- SrCaRh2Ge2 (No. 99): vdW-DF3-opt1 K0 63 GPa
- NaPbB5O9 (No. 14), Na on the Pb site: DD-RSH-CAM (remark: further charges may be stable) (0/-) charge transition level above the VBM 2.48 eV, (0/-) charge transition level below the CBM 5.37 eV
- Sr3SbBO3 (No. 194), C incorporated on the Sb sublattice, under the most favorable growth conditions for the defect: r2SCAN with HSE06 band edges E_f(q = +2, EF = E_VBM) 3.04 eV, E_f(q = +1, EF = E_VBM) 3.23 eV, E_f(q = 0, EF = E_VBM) 4.19 eV, E_f(q = -1, EF = E_VBM) 5.84 eV
- MoWO4 (P4/mmm): r2SCAN (remark: doubtful) net magnetization 0.67 Bohr magnetons per atom
- inverse trirutile Cr2WO6 (P42/mnm): r2SCAN+U E_form -2.32 eV per atom
- TiGeO4 (Cmmm), holes: HSE06 with spin–orbit coupling thermoelectric power (TEP) at 600 K with doping of 1e+18 per cubic centimetre 651 uV/K, thermoelectric power (TEP) at 600 K with doping of 1e+19 per cubic centimetre 454 uV/K, thermoelectric power (TEP) at 600 K with doping of 1e+20 per cubic centimetre 260 uV/K, thermoelectric power (TEP) at 600 K with doping of 1e+21 per cubic centimetre 98 uV/K
- HfPtSi (No. 189): r2SCAN V/N 16.1 A^3/atom; vs observed: HfPtSi (Pnma): volume 15.91 Å³/atom (diffraction)
- monoclinic HfSe3(001) covered by monoclinic Al2O3(100): r2SCAN+rVV10 work of separation W_sep 0.348 J m⁻², minimum distance across the interface d_min 3.24 Å, interfacial dipole 0.237 eV
- oxyvanite (trivanadium pentoxide), (132)-oriented surface, outermost layer V3O5, subsurface V3O5: r2SCAN work function 4.62 eV
- Y3Sb2Te (No. 164): PBEsol theoretical E_gap 0.00 eV
- SrScSi4N7 (No. 186), T = 300 K: r2SCAN lattice thermal conductivity 12 W/m·K, isotopically pure κph 12 W/m·K, lattice thermal conductivity including grain-boundary scattering (100 nm grains) 7.0 W/m·K, lattice heat diffusivity 5.2 mm²/s, isochoric volumetric heat capacity 2.28 MJ/(m³ K), anharmonic phonon line width in % of frequency (heat-capacity-weighted average) 0.74
- Sr2Sn3O8 (C2/m): HSE06 theoretical Eg (direct) 4.48 eV, theoretical Eg (with SOC) 4.11 eV, theoretical direct band gap with SOC 4.48 eV
- LiSc2Pt2 (No. 71): the bands' velocities (r2SCAN, with PBEsol's spin-orbit correction) plasma frequency (r2SCAN, with any SOC correction) 3.09 eV
- TiCu2Sn (No. 139), keeping the TiPd2Sn lattice: r2SCAN N(E) within ~0.2 eV of EF 0.736 states/eV per atom, Fermi-surface average of vF 3.386 10⁵ m/s, intraband plasma frequency ωp (isotropic average) 4.173 eV, unscreened plasma energy in the basal plane 4.187 eV, c-axis Drude plasma frequency 4.143 eV, orientationally averaged ρλ figure of merit 11.99 10⁻¹⁶ Ω m²
- RbIn5S8 (No. 12), Mn incorporated on the In sublattice, 4i site at (0.15, 0, 0.42), under the growth conditions most favorable for the defect: r2SCAN with HSE06 band edges E_f(q = +4, EF = E_VBM) -1.63 eV, E_f(q = +3, EF = E_VBM) -1.70 eV, E_f(q = -1, EF = E_VBM) 1.73 eV
- Y5GeSe4 (I4/m): r2SCAN DOS at EF 0.39 per eV per atom
- Mg2NiBr6 (No. 12), freestanding sheet, 2-layer stack: HSE06+D3 cleaving energy 0.16 J m⁻²
- KTl2NdI6 (No. 146): r2SCAN+rVV10 shifted to the HSE06 gap long-wavelength limit of the optical refractive index n∞ 2.05, high-frequency relative permittivity 4.19, refractive index n (λ = 589 nm) 2.15, optical birefringence (λ → ∞) 0.039, birefringence Δn at 589 nm 0.051, Abbe no. 14
- Hf3Cr3Si3H2 (Pmmn): r2SCAN net magnetization 0.00 Bohr magnetons per atom
- GaGeAsS (No. 156), conduction electrons: HSE06 with spin–orbit coupling thermoelectric power (TEP) at 600 K with doping of 1e+18 per cubic centimetre -622 uV/K, thermoelectric power (TEP) at 600 K with doping of 1e+19 per cubic centimetre -426 uV/K, thermoelectric power (TEP) at 600 K with doping of 1e+20 per cubic centimetre -244 uV/K, thermoelectric power (TEP) at 600 K with doping of 1e+21 per cubic centimetre -95 uV/K
- Sr2MnO2Cl2 (No. 139), +0.8% uniaxial strain parallel to [001]: r2SCAN (remark: without LO-TO splitting) highest Γ-point phonon frequency 495 cm-1
- BaRh (Cmcm): r2SCAN perceptual lightness L* 75, a* value 1, color parameter b* -1, CIELAB chroma C* 1
- CoRuP2 (No. 31): r2SCAN E_form -0.56 eV per atom
- NaAgCdGeSe4 (No. 82), -0.5% uniaxial strain parallel to [100]: TASK theoretical lowest direct bandgap 2.095 eV